Calculated properties

Calculations on B₂AsSb (space group R3m, rhombohedral) with rSCAN yield a calculated smallest direct gap of 1.291 eV.
With HSE, we obtain for B₄PBiSb₂ (space group R3m, rhombohedral) a calculated smallest direct gap of 0.928 eV and a hole mass (harmonic mean over directions) of 0.209 m_e.
Calculations on S8O (space group Pca21) (at 8 GPa) with r2SCAN+D3(BJ) yield a calculated smallest direct gap of 2.066 eV.
Calculations on the potassium lanthanum niobium oxide KLa₂NbO₆ (space group C2/m, monoclinic) ((010)-plane biaxial strain: +3%, cell clamped out of plane) with evGW0@r2SCAN yield a calculated smallest direct gap of 5.949 eV.
Calculations on Tl2O (space group R-3m) with HSE06+D3(BJ) yield a calculated smallest direct gap of 1.207 eV.
Calculations on the sodium magnesium arsenide NaMgAs (space group P6̄m2, hexagonal) with HSE yield a calculated smallest direct gap of 1.148 eV.
With HSE, we obtain for cubic BaTiO3 (space group Pm-3m) a calculated smallest direct gap of 3.326 eV. As measured, BaTiO3 (Pm-3m) has a band gap of 3.41 eV (thermal gap from high-temperature equilibrium conductivity (above 600 C), conductivity minimum vs PO2).
With PBEsol+D3(BJ), we obtain for Mg2CdZnTe4 (space group I-42m) (+2% biaxial strain in the (001) plane) a calculated smallest direct gap of 1.486 eV.
Calculations on MgHgTe2 (space group Pmn21) with r²SCAN yield a calculated smallest direct gap of 0.972 eV.
Calculations on YTeBr (space group Pmmn, orthorhombic) ((001)-plane biaxial strain: +2%, cell clamped out of plane) with HSE06+D3 yield a calculated smallest direct gap of 2.412 eV, an energy relative to the unstrained cell of 7.132 meV/atom and a mean in-plane stress, positive in tension of 1.592 GPa.
With HSEsol, we obtain for AgGaS2 (space group R3m) a calculated smallest direct gap of 1.764 eV, a hole mass (harmonic mean over directions) of 0.564 m_e and a median energy of the optical transitions of 5.827 eV. When AgGaS2 (chalcopyrite, I-42d) is measured, the band gap is 2.75 eV.
With HSE, we obtain for K2Li2SnTe4 (space group Fmm2) (+3.6% biaxial strain in the (001) plane, other dimensions held) a calculated smallest direct gap of 2.061 eV.
With GGA-PBEsol, we obtain for wurtz-stannite MgCu₂SiSe₄ (+0.5% [010] uniaxial strain) a calculated smallest direct gap of 0.862 eV.
With HSE06+D3(BJ), we obtain for W₂Se₃Te (space group P6̄m2, hexagonal) a calculated smallest direct gap of 1.466 eV, a shear modulus (Hill average) of 58.35 GPa, a Young's modulus (Hill average) of 137.2 GPa, an elastic constant C11 of 223.6 GPa, an elastic constant C12 of 38.90 GPa and an elastic constant C13 of 17.56 GPa.
With HSE, we obtain for the lanthanum yttrium lutetium oxide La₂Y₃LuO₉ (space group P3m1, trigonal) a calculated smallest direct gap of 5.560 eV.
With DD-r2SCANH, we obtain for orthorhombic cesium lead tribromide (space group Pnma, orthorhombic) a calculated smallest direct gap of 4.787 eV.
Calculations on ZnScAlSe₃Te (space group P1, triclinic) with evGW@r2SCAN yield a calculated smallest direct gap of 3.512 eV.
Calculations on the (100) surface of InAl2NP2 (space group Imm2) (9.4 Å film) with r²SCAN yield a calculated smallest direct gap of 1.797 eV.
With HSE06+D3(BJ), we obtain for Zr₂PbGeS₆Se₂ (space group Cm, monoclinic) (under biaxial strain of +0.5% in the (100) plane) a calculated smallest direct gap of 1.337 eV.
Calculations on GeBi₄Te₇ (space group P3̄m1, trigonal) (under biaxial strain of -2% in the (0001) plane) with M06 yield a calculated smallest direct gap of 1.857 eV. In the lab, unstrained GeBi4Te7 (P-3m1) shows a band gap of 0.21 eV (powder, temperature dependence of resistivity in the intrinsic region).
With HSE, we obtain for B₅P₂BiSb₂ (space group R3m, rhombohedral) a calculated smallest direct gap of 0.880 eV.
Calculations on ZrSn₂S₄Se₂ (space group C2/m, monoclinic) with HSE yield a calculated smallest direct gap of 1.352 eV.
Calculations on the barium strontium oxide Ba₃Sr₄O₇ (space group Immm, orthorhombic) (-3.6% [001] uniaxial strain) with HSE yield a calculated smallest direct gap of 3.825 eV.
Calculations on the beryllium zinc sulfide BeZn₃S₄ (space group R3m, rhombohedral) (+0.8% [11̄00] uniaxial strain) with PBE0 yield a calculated smallest direct gap of 4.478 eV.